Calculated properties

Task: estimate the HSE06 result for CaYAgTe3 (Cmcm).
Answer: calculated band gap 1.37 eV

Q: What does r2SCAN+D3(BJ) give for Mo2PtNbSe8 (Pmm2, orthorhombic)?
A: The calculated band gap is 0.00 eV.

Task: estimate the r2SCAN+rVV10 result for PtWZrS6 (P3m1, trigonal).
Answer: calculated band gap 0.00 eV

Q: What does HSE06 give for C7H10NO6P (P-1, triclinic)?
A: The calculated band gap is 4.68 eV.

Task: estimate the HSE06 result for GeZr2TiO8 (Cmm2) (on the lattice of HfZr2TiO8).
Answer: calculated band gap 3.68 eV

Task: estimate the GW (G0W0 from HSE06) result for ZnO2 (Pa-3) (-0.5% biaxial strain in the (110) plane) (remark: doubtful: the k-points may have missed a band edge, or a crossing of bands).
Answer: calculated band gap 5.63 eV
Experiment gives ZnO2 (Pa-3) a band gap of 4.5 eV (nanostructure, optical measurement).

Task: estimate the LDA result for Mg2CaNAs (P4/mmm, tetragonal) (lattice fixed to that of CaMg2NSb).
Answer: calculated band gap 0.00 eV

Q: What does B3PW91 give for A-type Y2O3 (uniaxially strained by -2% along [11-20])?
A: The calculated band gap is 6.09 eV.
Experiment gives unstrained Y2O3 (Ia-3) a band gap of 5.6 eV (approximate value).

Task: estimate the PBEsol result for NaLiBa2Nb4O12 (I4/mmm) (at 3 GPa).
Answer: calculated band gap 0.00 eV

Q: What does HSE06 give for CsErVBr6 (P312) (remark: 4f levels left out)?
A: The calculated band gap is 4.18 eV.

Task: estimate the HSE06 result for ErLa3O6 (R-3, rhombohedral) (remark: 4f levels left out).
Answer: calculated band gap 5.40 eV

Q: What does r2SCAN give for Pd4Sb (P-1, triclinic)?
A: The calculated band gap is 0.00 eV.